First-principles data

Mn2Sb in P4/nmm / PBEsol (remark: not the ground state) / average volume per atom 15 Å^3/atom; vs experiment: volume 18.17 Å³/atom (diffraction)
Co3F12Rb2Zn in P-1, triclinic / r2SCAN+U / average volume per atom 15 Å^3/atom
Ag2Al in Fm-3m, cubic / r2SCAN-L / average volume per atom 19 Å^3/atom
Cd4Hg3I2Te6 in Cm, monoclinic / r2SCAN+rVV10 / average volume per atom 36 Å^3/atom
C10H10CrO5S in P-1, triclinic / r2SCAN+rVV10 / average volume per atom 11 Å^3/atom
Al2GaN3 in P-3m1, trigonal / PBEsol / average volume per atom 9 Å^3/atom
AgAuIr8 in P2/m, monoclinic / PET-OMat-S (machine-learned potential) / average volume per atom 15 Å^3/atom
Eu2SeSnTe2 in Imm2, orthorhombic / PBEsol / average volume per atom 31 Å^3/atom
InNi9Sb2 in P-3m1, trigonal / PBEsol / average volume per atom 12 Å^3/atom
MgS6Zn5 in P3m1, trigonal / LDA / average volume per atom 19 Å^3/atom
Hf2ZrPd2 in P4/mbm / r2SCAN / average volume per atom 19 Å^3/atom
Br6InSeTl in I-4, tetragonal / HSE06 / average volume per atom 33 Å^3/atom
Cr2MnTe6 in C2/m, monoclinic / r2SCAN+rVV10 / average volume per atom 26 Å^3/atom
Cr4Mo2V3 in P-3m1, trigonal / PET-OMat-S (machine-learned potential) / average volume per atom 13 Å^3/atom
RbGeI3 (rubidium germanium iodide) in Pna21, orthorhombic / r2SCAN+rVV10 / average volume per atom 41 Å^3/atom; vs experiment: RbGeI3 (Pm-3m): volume 43.07 Å³/atom (diffraction)
F6GaNaTl2 in Fm-3m, cubic / r2SCAN / average volume per atom 15 Å^3/atom
CuIrGa2 in Fm-3m / PET-OMAD-S (machine-learned potential) / average volume per atom 14 Å^3/atom
AsBa2O6Sc in Fm-3m, cubic / SOGGA / average volume per atom 13 Å^3/atom
Al2As2Cs2S in C2/m, monoclinic / PBEsol / average volume per atom 29 Å^3/atom
ilmenite magnesium metatitanate / optB86b-vdW / average volume per atom 10 Å^3/atom; vs experiment: volume 10.26 Å³/atom (diffraction)
CsO12P4Ru in P21, monoclinic / r2SCAN / average volume per atom 14 Å^3/atom
Be2Ge2PAs3 in C2 / PBEsol / average volume per atom 19 Å^3/atom
RhCu in I41/amd / PBEsol / average volume per atom 13 Å^3/atom
C2PbSSc4 in P-6m2, hexagonal / r2SCAN / average volume per atom 17 Å^3/atom
BiPbS3Tl in P21/m, monoclinic / r2SCAN+rVV10 / average volume per atom 27 Å^3/atom
In3O4 in Fd-3m, cubic / r2SCAN / average volume per atom 14 Å^3/atom
In3MnNi2 in P4/mmm, tetragonal, at 3 gigapascals / PET-OMat-S (machine-learned potential) / average volume per atom 16 Å^3/atom
C18H16N4Pt in C2/c, monoclinic / r2SCAN+rVV10 / average volume per atom 10 Å^3/atom
Be4O3S in Amm2, orthorhombic / SevenNet-0 (machine-learned potential) / average volume per atom 9 Å^3/atom
CCaInY2 in P4/mmm, tetragonal / LDA / average volume per atom 23 Å^3/atom
B2LuO6Y in R-3, rhombohedral / r2SCAN0 / average volume per atom 11 Å^3/atom
As6CdMg2SSi3Zn in P1, triclinic / r2SCANh / average volume per atom 23 Å^3/atom